Computed values

Q: What does r2SCAN+rVV10 give for LaNi<sub>4</sub>Bi<sub>12</sub> (Im-3, cubic)?
A: The ΔE<sub>hull</sub> is 32 meV per atom, the crystal binding energy relative to isolated atoms is 3.33 eV per atom, the density of states at the Fermi level is 0.62 per eV per atom, the unenhanced Sommerfeld coefficient γ is 24.8 mJ/(mol K²), the density is 10.75 g cm⁻³ and the formation enthalpy with spin-orbit coupling is -0.090 eV per atom.

Q: What does r2SCAN give for YNi<sub>2</sub>Al<sub>9</sub> (I4<sub>1</sub>/amd, tetragonal)?
A: The ΔE<sub>hull</sub> is 81 meV per atom, the crystal binding energy relative to isolated atoms is 4.18 eV per atom, the density of states at the Fermi level is 0.44 per eV per atom, the unenhanced Sommerfeld coefficient γ is 12.5 mJ/(mol K²) and the density is 3.96 g cm⁻³.

Q: What does r2SCAN give for La4CoRu3Si4 (P-4m2)?
A: The ΔE<sub>hull</sub> is 14 meV per atom, the crystal binding energy relative to isolated atoms is 5.62 eV per atom, the density of states at the Fermi level is 0.64 per eV per atom, the unenhanced Sommerfeld coefficient γ is 18.0 mJ/(mol K²) and the density is 6.73 g cm⁻³.

Task: estimate the r2SCAN result for LaMg<sub>6</sub>Ag<sub>2</sub> (P4/mmm, tetragonal).
Answer: ΔE<sub>hull</sub> 38 meV per atom, crystal binding energy relative to isolated atoms 2.36 eV per atom, density of states at the Fermi level 0.52 per eV per atom, unenhanced Sommerfeld coefficient γ 10.98 mJ/(mol K²) and density 3.95 g cm⁻³

Q: What does r2SCAN give for LaPtInGa<sub>2</sub> (P4/nmm, tetragonal)?
A: The ΔE<sub>hull</sub> is 0.0 meV per atom, the crystal binding energy relative to isolated atoms is 4.41 eV per atom, the density of states at the Fermi level is 0.38 per eV per atom, the unenhanced Sommerfeld coefficient γ is 4.55 mJ/(mol K²), the density is 9.06 g cm⁻³ and the formation enthalpy with spin-orbit coupling is -0.870 eV per atom.

Q: What does r2SCAN give for ZrTaAl<sub>4</sub> (F-43m, cubic)?
A: The ΔE<sub>hull</sub> is 69 meV per atom, the crystal binding energy relative to isolated atoms is 5.08 eV per atom, the density of states at the Fermi level is 0.37 per eV per atom, the unenhanced Sommerfeld coefficient γ is 5.28 mJ/(mol K²), the density is 6.37 g cm⁻³ and the formation enthalpy with spin-orbit coupling is -0.410 eV per atom.

Task: estimate the r2SCAN result for La<sub>5</sub>MgAl<sub>4</sub> (P4/mmm, tetragonal).
Answer: ΔE<sub>hull</sub> 70 meV per atom, crystal binding energy relative to isolated atoms 3.90 eV per atom, density of states at the Fermi level 0.59 per eV per atom, unenhanced Sommerfeld coefficient γ 13.8 mJ/(mol K²) and density 4.81 g cm⁻³

Task: estimate the r2SCAN result for Ca2Mg3Cu2 (Cmmm).
Answer: ΔE<sub>hull</sub> 69 meV per atom, crystal binding energy relative to isolated atoms 2.50 eV per atom, density of states at the Fermi level 0.49 per eV per atom, unenhanced Sommerfeld coefficient γ 7.98 mJ/(mol K²) and density 2.84 g cm⁻³

Task: estimate the r2SCAN+U result for Ni<sub>2</sub>PaTeO<sub>8</sub> (Cmmm, orthorhombic).
Answer: ΔE<sub>hull</sub> 128 meV per atom, density of states at the Fermi level 0.24 per eV per atom, unenhanced Sommerfeld coefficient γ 6.7 mJ/(mol K²), density 7.20 g cm⁻³ and formation enthalpy with spin-orbit coupling -1.862 eV per atom

Q: What does r2SCAN give for CaYCuGa (F-43m, cubic)?
A: The ΔE<sub>hull</sub> is 90 meV per atom, the crystal binding energy relative to isolated atoms is 3.59 eV per atom, the density of states at the Fermi level is 0.61 per eV per atom, the unenhanced Sommerfeld coefficient γ is 5.72 mJ/(mol K²) and the density is 4.88 g cm⁻³.

Q: What does r2SCAN+U give for V<sub>2</sub>P<sub>5</sub>O<sub>16</sub> (P2/c, monoclinic)?
A: The ΔE<sub>hull</sub> is 3 meV per atom, the density of states at the Fermi level is 0.16 per eV per atom, the unenhanced Sommerfeld coefficient γ is 8.5 mJ/(mol K²) and the density is 2.67 g cm⁻³.

Q: What does r2SCAN give for CaCo<sub>2</sub>SiP (I4mm, tetragonal)?
A: The ΔE<sub>hull</sub> is 21 meV per atom, the crystal binding energy relative to isolated atoms is 4.64 eV per atom, the density of states at the Fermi level is 0.47 per eV per atom, the unenhanced Sommerfeld coefficient γ is 5.55 mJ/(mol K²) and the density is 5.04 g cm⁻³.

Task: estimate the r2SCAN result for MnGa (C2/m).
Answer: ΔE<sub>hull</sub> 49 meV per atom, crystal binding energy relative to isolated atoms 3.22 eV per atom, density of states at the Fermi level 0.37 per eV per atom, unenhanced Sommerfeld coefficient γ 1.76 mJ/(mol K²) and density 7.24 g cm⁻³

Task: estimate the r2SCAN result for Y<sub>2</sub>NiPd<sub>3</sub>Ga<sub>4</sub> (P-4m2, tetragonal).
Answer: ΔE<sub>hull</sub> 39 meV per atom, crystal binding energy relative to isolated atoms 4.41 eV per atom, density of states at the Fermi level 0.61 per eV per atom, unenhanced Sommerfeld coefficient γ 14.4 mJ/(mol K²) and density 7.78 g cm⁻³

Task: estimate the r2SCAN result for CrRh<sub>3</sub>Zn<sub>2</sub> (P4/mmm, tetragonal).
Answer: ΔE<sub>hull</sub> 19 meV per atom, crystal binding energy relative to isolated atoms 4.15 eV per atom, density of states at the Fermi level 0.43 per eV per atom, unenhanced Sommerfeld coefficient γ 6.06 mJ/(mol K²) and density 10.16 g cm⁻³

Task: estimate the r2SCAN result for ThBe<sub>13</sub> (Fm-3c, cubic).
Answer: ΔE<sub>hull</sub> 0.0 meV per atom, crystal binding energy relative to isolated atoms 4.12 eV per atom, density of states at the Fermi level 0.17 per eV per atom, unenhanced Sommerfeld coefficient γ 5.6 mJ/(mol K²), density 4.18 g cm⁻³ and formation enthalpy with spin-orbit coupling -0.170 eV per atom
When it is measured, the Sommerfeld coefficient is 7.1 mJ/(mol K²) (from the heat capacity) and the density is 4.1 g/cm³ (given as specific gravity).

Task: estimate the r2SCAN result for Sr2FeO3S (P4/nmm).
Answer: ΔE<sub>hull</sub> 155 meV per atom, crystal binding energy relative to isolated atoms 5.07 eV per atom, density of states at the Fermi level 0.11 per eV per atom, unenhanced Sommerfeld coefficient γ 1.89 mJ/(mol K²) and density 4.85 g cm⁻³

Q: What does r2SCAN give for Hf<sub>3</sub>CoRh<sub>2</sub> (P4/mmm, tetragonal)?
A: The ΔE<sub>hull</sub> is 36 meV per atom, the crystal binding energy relative to isolated atoms is 6.51 eV per atom, the density of states at the Fermi level is 0.60 per eV per atom, the unenhanced Sommerfeld coefficient γ is 8.46 mJ/(mol K²), the density is 13.16 g cm⁻³ and the formation enthalpy with spin-orbit coupling is -0.740 eV per atom.

Task: estimate the r2SCAN result for ZrAgZn<sub>10</sub> (Pmmm, orthorhombic).
Answer: ΔE<sub>hull</sub> 78 meV per atom, crystal binding energy relative to isolated atoms 2.02 eV per atom, density of states at the Fermi level 0.23 per eV per atom, unenhanced Sommerfeld coefficient γ 6.6 mJ/(mol K²) and density 7.63 g cm⁻³

Q: What does r2SCAN give for CeK3F8 (Pm-3m)?
A: The ΔE<sub>hull</sub> is 58 meV per atom, the crystal binding energy relative to isolated atoms is 4.32 eV per atom, the density of states at the Fermi level is 0.81 per eV per atom, the unenhanced Sommerfeld coefficient γ is 22.8 mJ/(mol K²) and the density is 3.24 g cm⁻³.

Q: What does r2SCAN give for Y<sub>2</sub>InGe<sub>2</sub> (P4/mbm, tetragonal)?
A: The ΔE<sub>hull</sub> is 0.0 meV per atom, the crystal binding energy relative to isolated atoms is 4.49 eV per atom, the density of states at the Fermi level is 0.45 per eV per atom, the unenhanced Sommerfeld coefficient γ is 5.30 mJ/(mol K²) and the density is 6.38 g cm⁻³.

Task: estimate the r2SCAN result for BaRh<sub>2</sub>GaSn (I4mm, tetragonal).
Answer: ΔE<sub>hull</sub> 21 meV per atom, crystal binding energy relative to isolated atoms 4.49 eV per atom, density of states at the Fermi level 0.38 per eV per atom, unenhanced Sommerfeld coefficient γ 4.40 mJ/(mol K²), density 7.78 g cm⁻³ and formation enthalpy with spin-orbit coupling -0.684 eV per atom

Q: What does r2SCAN give for TiPtIn<sub>2</sub> (Cmcm, orthorhombic)?
A: The ΔE<sub>hull</sub> is 195 meV per atom, the crystal binding energy relative to isolated atoms is 4.19 eV per atom, the density of states at the Fermi level is 0.30 per eV per atom, the unenhanced Sommerfeld coefficient γ is 2.88 mJ/(mol K²), the density is 9.95 g cm⁻³ and the formation enthalpy with spin-orbit coupling is -0.388 eV per atom.

Q: What does r2SCAN give for Ni<sub>5</sub>PdZn<sub>6</sub> (Cmmm, orthorhombic)?
A: The ΔE<sub>hull</sub> is 17 meV per atom, the crystal binding energy relative to isolated atoms is 3.31 eV per atom, the density of states at the Fermi level is 0.26 per eV per atom, the unenhanced Sommerfeld coefficient γ is 7.3 mJ/(mol K²) and the density is 9.14 g cm⁻³.